First-principles data

Calculations on D03 Fe3Si (uniaxial strain ε = -2.4% along [110]) with MACE-MPA-0 (machine-learned potential) yield a volume of 11.1 Å³ per atom. In the lab, unstrained Fe3Si (Fm-3m) shows a volume of 11.24 Å³/atom (diffraction). With r2SCAN meta-GGA, we obtain for CaGdAgF6 (P-6) a T_MF of 1.7 K, a T_CW of -1.7 K, a magnon bandwidth W of 0.13 meV, a maximum magnon velocity of 0.068 km s⁻¹ and a spin-wave velocity along the slowest direction of 0.01 km s⁻¹. With r2SCAN meta-GGA, we obtain for MgHf3Zn2Al18 (Pmm2) a ΔH_f of -0.19 eV atom⁻¹. Calculations on LuCl3 (C2/m) with r2SCAN+rVV10 shifted to the HSE06 gap yield a direct absorption edge (α = 1 μm⁻¹) of 6.56 eV, a calculated onset energy in excess of the band gap E_g of 0.40 eV, a direct absorption edge (α = 10 μm⁻¹) of 6.78 eV, an α_dir(589 nm) of 0.00 per μm and a limiting efficiency of a 0.5-micrometre-thick solar cell based on the direct absorption spectrum of 0.0 %. With HSE06 + spin-orbit coupling, we obtain for holes in ordered CuIn0.5Al0.5Se0.5S1.5 (P1) a (PF/τ)_max (300 K) of 18 ×10¹⁰ W/(m K² s), a (PF/τ)_max (600 K) of 48 ×10¹⁰ W/(m K² s) and a (PF/τ)_max (900 K) of 68 ×10¹⁰ W/(m K² s). Calculations on monolayer ZrSe2 on Ru(10-10) with r2SCAN+rVV10 (remark: the sheet didn't stay whole) yield an unrelaxed W_sep of 1.82 J/m², an interlayer distance of 1.89 Å, a work function Φ of the contact of 4.88 eV and a shift of the vacuum level caused by the 2D overlayer of 0.169 eV. Calculations on Sr4AsCl5 (C2/m) with r2SCAN+rVV10 yield an electron occupation of the 4s subshell per arsenic atom of 1.8, a mean energy of the filled arsenic 4s states measured from the valence band edge of -8.77 eV, an electron occupation of the 4p subshell per arsenic atom of 5.0, a mean energy of the filled arsenic 4p states measured from the valence band edge of -0.62 eV, an electron occupation of the 3p subshell per chlorine atom of 5.8 and a mean energy of the filled chlorine 3p states measured from the valence band edge of -4.35 eV. Calculations on the (001) facet of ZrTi2N4 (Cmcm) (terminated by half a layer of ZrN over N) with r2SCAN meta-GGA yield a mean of the two principal surface stresses (tension positive) of -3.6 N/m.